[r2SCAN+U] FeOF in Pmc21: modulus of rigidity = 64.6 GPa, Young modulus = 169 GPa, Poisson's ratio ν = 0.31, crystallographic density Dx = 4.58 g cm⁻³, bulk modulus of elasticity = 146 GPa, universal elastic anisotropy index = 0.99; vs experimental value: FeOF (rutile, P42/mnm): density 4.55 g/cm³ (single crystal, X-ray density, X-ray cell)
[r2SCAN meta-GGA] monoclinic ordered CaHf₀.₅Zr₀.₅N₂ in P2/m, #10: Raman shift Δν̃ of the most intense peak = 624 cm^-1, percentage of the total Raman spectral area in the strongest line = 76, scattering efficiency of the most intense Raman band = 990 ×10⁻⁹ per cm per sr, total Raman scattering efficiency = 1300 ×10⁻⁹ per cm per sr, orientationally averaged clamped-ion permittivity = 8.35
[r2SCAN meta-GGA] monoclinic BaHgBe₂F₈ in C2/m, #12: valence-band separation Ev1 − Ev2 = 0.26 eV
[r2SCAN meta-GGA] tetragonal Sr₃Sc₂O₇ in I4/mmm, #139, lattice parameters set to Ba₃Sc₂O₇ values (remark: without LO-TO splitting): ω_max(Γ) = 504 cm^-1
[r2SCANh] I2O5 in P21/c: calculated smallest direct band-gap energy Eg,dir = 4.06 eV, calculated band gap including spin-orbit coupling = 3.92 eV, crystallographic density Dx = 5.09 g cm⁻³, E_hull (compound itself excluded from the hull) = -51 meV/atom; vs experimental value: density 4.98 g/cm³ (298 K)
[r2SCAN with HSE06 band edges] orthorhombic SrSnO₃ (strontium stannate) in Imma, #74, Sn(Sr) center (remark: further charges may be stable; The perfect crystal gains by a distortion that a defect or a carrier set off in another calculation, so it is probably unstable at 0 K, and these numbers are for the undistorted form): charge-state transition level (2+/0) referenced to the VBM = 2.40 eV, charge-state transition level (2+/0) under the CBM = 1.07 eV
[r2SCAN+rVV10] rhombohedral TlAgBi₂Te₄ in R3̄m, #166: volume per atom = 31.8 A^3/atom
[r2SCAN+D4] Al5N2P3 in Imm2 (remark: doubtful: it includes the strain energy of another functional's geometry): heat of formation = -0.92 eV/atom
[r2SCAN+rVV10] Tl2UGeSe4 in P2/m: absolute local spin moment on U including SOC = 1.87 Bohr magnetons
[HSE06 hybrid DFT] hexagonal Mn₆NiBi₂ in P6̄2m, #189, ε_biax = -3% in the (101̄0) plane: DOS near EF (about ±0.2 eV) = 0.188 states/eV per atom, largest atomic spin magnetic moment = 4.488 Bohr magnetons, strain energy Es = 8.517 meV/atom, average in-plane normal stress (+ tensile, − compressive) = -2.356 GPa
[r2SCAN+rVV10] trigonal Zr₆O₆N₂Se₂S in P3̄m1, #164: volume per atom = 14.4 A^3/atom
[r2SCAN+rVV10] orthorhombic C₈H₄N₂ in Pmn2₁, #31: electron effective mass along the c axis = 0.96 m_e, electron effective mass me* along the b direction = 4.2 m_e
[HSE06 hybrid DFT] CsV2O5 in P21/c: max abs(m) in V atomic spheres = 0.68 Bohr magnetons
[HSE06 hybrid DFT] rhombohedral Cr₂(PO₄)₃ in R3̄c, #167: calculated smallest direct band-gap energy Eg,dir = 0.12 eV
[r2SCAN meta-GGA] cubic Hf₄N₃ in I4̄3m, #217: volume per atom = 13.2 A^3/atom
[r2SCAN+rVV10] Pt₂Si(100)/SrAs(101̄0): minimum interfacial distance = 2.46 Å, interface dipole potential = 2.61 eV
[vdW-DF-cx] orthorhombic ScAgHfSe₄ in Imma, #74 (remark: doubtful: it includes the strain energy of another functional's geometry): heat of formation = -1.18 eV/atom
[BEEF-vdW] tetragonal AlP (aluminum phosphide) in P4₂/mnm, #136, ε_biax = +0.5% in the (100) plane: calculated minimum direct band gap = 1.984 eV; vs experimental value: unstrained AlP (zincblende, F-43m): smallest direct gap 3.62 eV (298 K)
[HSE06+BSE] tetragonal barium tungstate, under 1.5 GPa: binding energy E_bind of the lowest momentum-direct exciton = 1.976 eV, first bright exciton energy EX = 4.732 eV, n at 589 nm including e–h interaction = 1.951; vs experimental value: BaWO4 (I41/a) at ambient pressure: refractive index 1.84
[HSE06 hybrid DFT] orthorhombic LaTa₃O₉ in Pnma, #62, La(Ta) center, 8d site (0.22, 0.0, 0.28): charge-state transition level (2+/2−) referenced to the VBM = 1.22 eV, charge-state transition level (2+/2−) under the CBM = 3.07 eV
[r2SCAN meta-GGA] Zr2Pd2Au in Cmcm, (100) surface, ending in half a plane of Au over Zr: specific surface energy = 1.77 J/m2
[r2SCAN meta-GGA] hexagonal LuGaO₃ in P6₃cm, #185: volume per atom = 11.8 A^3/atom
[r2SCAN meta-GGA] rhombohedral Hf₄CN₃ in R3̄m, #166: intermediate principal plasma energy normalized to the largest = 1, solar-weighted absorptance of a planar surface = 20 %, light transmittance τv of a layer of thickness 10 nm under daylight illumination = 72 %, negative of the ratio of the real to the imaginary part of the permittivity at 800 nm = 6.302, reflectance at 800 nm = 94 %, reflectance difference between polarizations at 800 nm = 3 points
[r2SCAN meta-GGA] hexagonal Ti₃Ni₃Pd in P6₃/m, #176: Ti 3d partial density of states at the Fermi level per eV per Ti atom = 1.33, Ni 3d partial density of states at the Fermi level per eV per Ni atom = 0.46, Pd 4d partial density of states at the Fermi level per eV per Pd atom = 0.32
[r2SCAN meta-GGA] rhombohedral NaSn₂(AsO₄)₃ in R3̄c, #167: energy above the ground-state hull = 6 meV/atom, E_coh = 4.38 eV/atom, crystallographic density Dx = 4.22 g cm⁻³, ΔHf (incl. SOC) = -1.585 eV/atom
[DFT (PBEsol)] monoclinic Ba₂CaNbO₆ in C2/m, #12 (remark: without LO-TO splitting): ω_max(Γ) = 737 cm^-1
[HSE06 hybrid DFT] AgCuHgGeS4 in I-4, (103) surface, ending in S over Ge, from the bulk band edges: CBM depth below vacuum = 4.94 eV
[r2SCAN+rVV10 with HSE06 band edges] tetragonal Zn₃BeTe₄ in I4̄2m, #121, Fe(Zn) center, 2a site (0, 0, 0), most favorable growth conditions for the defect: E_form at the VBM (q = +1) = 0.15 eV, E_form at the VBM (q = 0) = 0.41 eV, E_form at the VBM (q = -1) = 1.96 eV, E_form at the VBM (q = -2) = 5.30 eV
[r2SCAN+rVV10] tetragonal Rb₂HgCl₂F₂ in I4/mmm, #139: heat of formation = -2.11 eV/atom
[r2SCAN meta-GGA] tetragonal RbReO₄ (rubidium perrhenate) in I4₁/a, #88: calculated smallest direct band-gap energy Eg,dir = 4.74 eV
[r2SCAN meta-GGA] monoclinic Na₂OsO₅(O₂) in P2₁, #4: absolute difference between majority- and minority-spin VBM energies = 0.00 eV, E_CBM(opposite spin) − E_CBM = 0.18 eV
[r2SCAN meta-GGA] TiN(001) contact on In₀.₅Ga₀.₅As(001) with Al at the Ga or In site of the interface, 1.44 x 10^14 cm^-2 (remark: the Fermi level reaches a band edge; an idealized interface; this method failed its lab check on Si and Ge): n-type SBH = -0.26 eV, SBH for holes = 0.55 eV